Simulation summary

Measurements on OsPS (P21/c) find a density of 9.24 g/cm³ (arsenopyrite type, 298 K, X-ray density). r²SCAN predicts that OsPS in P2₁/c, No. 14 has a density of 9.23 g/cm³ and a cohesive energy of 5.39 eV/atom.
r²SCAN gives SrRh₂BeSi in I4mm, No. 107 a density of 6.12 g/cm³, a cohesive energy of 4.99 eV/atom and a states at Fermi level of 0.13 per eV per atom.
r2SCAN+D4 gives AsPS₃ in P1, No. 1 a density of 2.80 g/cm³ and an energy above competing phases of 51 meV/atom.
r2SCAN+U gives MgMn₄O₈ in P1̄, No. 2 a density of 4.28 g/cm³ and an energy above competing phases of 53 meV/atom.
PBE predicts that LaGeI in P3̄m1, No. 164 has a density of 5.24 g/cm³, an energy above competing phases of -9 meV/atom, a cohesive energy of 4.24 eV/atom and a states at Fermi level of 0.41 per eV per atom.
Experiment gives TlCl3 (C2/m) a density of 4.7 g/cm³ (monoclinic) and a cohesive energy of 209 kcal/mol (298 K). r2SCAN+rVV10 gives TlCl3 in C2/m a density of 4.66 g/cm³, an energy above competing phases of -76 meV/atom and a cohesive energy of 2.51 eV/atom.
r2SCAN+U predicts that CuNiF₅ in P1̄, No. 2 has a density of 3.80 g/cm³ and a states at Fermi level of 0.20 per eV per atom.
r²SCAN gives scheelite-type CsTcO4 in I41/a a density of 3.83 g/cm³, an energy above competing phases of 5 meV/atom and a cohesive energy of 4.91 eV/atom.
r²SCAN gives Ba₂IrAl in R3m, No. 160 a density of 5.49 g/cm³ and a cohesive energy of 4.13 eV/atom.
r2SCAN+rVV10 predicts that EuBiSb in Cmcm, No. 63 has a density of 8.93 g/cm³, an energy above competing phases of -5 meV/atom, a cohesive energy of 3.40 eV/atom and a states at Fermi level of 0.43 per eV per atom.
r²SCAN gives NaZn2InTe4 in Pmn21 a density of 4.88 g/cm³, an energy above competing phases of 35 meV/atom and a cohesive energy of 2.56 eV/atom.
r²SCAN predicts that SrPa₂O₆ in P4/mmm, No. 123 has a density of 6.73 g/cm³ and a cohesive energy of 7.20 eV/atom.
r2SCAN+D4 predicts that SiCl₃ in C2/m, No. 12 has a density of 1.92 g/cm³ and an energy above competing phases of 26 meV/atom.
r2SCAN+rVV10 gives BaAuSb2 in P4/nmm a density of 7.97 g/cm³, an energy above competing phases of 143 meV/atom, a cohesive energy of 3.56 eV/atom and a states at Fermi level of 0.54 per eV per atom.
r2SCAN+rVV10 gives ReNCl4 in I4 a density of 4.20 g/cm³, an energy above competing phases of 108 meV/atom and a cohesive energy of 3.65 eV/atom.
r²SCAN gives Sr2YbNbO6 in P21/c a density of 6.45 g/cm³, an energy above competing phases of -42 meV/atom and a cohesive energy of 6.20 eV/atom.
PBE predicts that NaAu₃Al₂ in P6/mmm, No. 191 has a density of 9.27 g/cm³, an energy above competing phases of 32 meV/atom, a cohesive energy of 3.22 eV/atom and a states at Fermi level of 0.29 per eV per atom.
r²SCAN predicts that TaBeB in P6̄m2, No. 187 has a density of 11.26 g/cm³, a cohesive energy of 6.71 eV/atom and a states at Fermi level of 0.06 per eV per atom.
LAK gives LiCaP in F4̄3m, No. 216 a density of 2.26 g/cm³ and an energy above competing phases of 244 meV/atom.
r²SCAN gives YbFe4Al8 in I4/mmm a density of 5.37 g/cm³, an energy above competing phases of -30 meV/atom, a cohesive energy of 4.15 eV/atom and a states at Fermi level of 0.53 per eV per atom.
Experiment gives Ni3C (trigonal, R-3c) a density of 7.957 g/cm³. PBEsol gives Ni₃C in P6₃22, No. 182 a density of 8.260 g/cm³, a mean distance to the nearest neighbour of 1.865 Å, a lattice constant a of 4.521 Å, a lattice constant c of 4.273 Å and a mean distance from the C site to its 6 nearest neighbours of 1.865 Å.
rev-vdW-DF2 gives Li₄H₃ in R3m, No. 160 a density of 0.76 g/cm³, an energy above competing phases of 41 meV/atom and a states at Fermi level of 0.07 per eV per atom.
r2SCAN+rVV10 gives Ag₃CrO₄Cl in P4/nmm, No. 129 a density of 5.65 g/cm³, an energy above competing phases of 8 meV/atom and a cohesive energy of 3.95 eV/atom.
r²SCAN predicts that TiFeCo₃Ge₂ in R3m, No. 160 has a density of 7.89 g/cm³, an energy above competing phases of 82 meV/atom, a cohesive energy of 4.75 eV/atom and a states at Fermi level of 0.17 per eV per atom.
r²SCAN gives Mo₃Se₂I₂ in P1, No. 1 a density of 6.62 g/cm³, an energy above competing phases of 18 meV/atom and a cohesive energy of 4.00 eV/atom.
Measurements on K4ZnAs2 (R-3m) find a = 5.753, c = 26.866 Å (293 K, diffraction structure refinement). PBEsol predicts that K₄ZnAs₂ in R3̄m, No. 166 has a density of 2.473 g/cm³, a mean distance to the nearest neighbour of 2.896 Å, a lattice constant a of 5.688 Å, a lattice constant c of 26.72 Å and a mean distance from As to its nearest neighbour of 2.291 Å.
r²SCAN predicts that LuScF6 in Fm-3m has a density of 3.89 g/cm³, an energy above competing phases of 38 meV/atom and a cohesive energy of 5.99 eV/atom.
r²SCAN gives ScNiAl₅Si in R3m, No. 160 a density of 3.11 g/cm³, a cohesive energy of 4.20 eV/atom and a states at Fermi level of 0.34 per eV per atom.
Experimentally, Eu2SiS4 (P21/m) has a density of 4.563 g/cm³ (monoclinic, 100 K, calculated from X-ray cell). r²SCAN predicts that Eu₂SiS₄ in P2₁/m, No. 11 has a density of 4.51 g/cm³, an energy above competing phases of 49 meV/atom and a cohesive energy of 4.70 eV/atom.
r²SCAN predicts that Na₄Mg₂Bi₂Sb₃ in P4/nmm, No. 129 has a density of 4.94 g/cm³, an energy above competing phases of 64 meV/atom, a cohesive energy of 2.26 eV/atom and a states at Fermi level of 0.34 per eV per atom.
r2SCAN+rVV10 gives PbC₄O₄ in I4/mcm, No. 140 a density of 4.74 g/cm³, an energy above competing phases of 340 meV/atom and a cohesive energy of 5.78 eV/atom.
r2SCAN+rVV10 predicts that Li₃LuI₆ in C2/m, No. 12 has a density of 4.88 g/cm³, an energy above competing phases of 18 meV/atom and a cohesive energy of 3.22 eV/atom.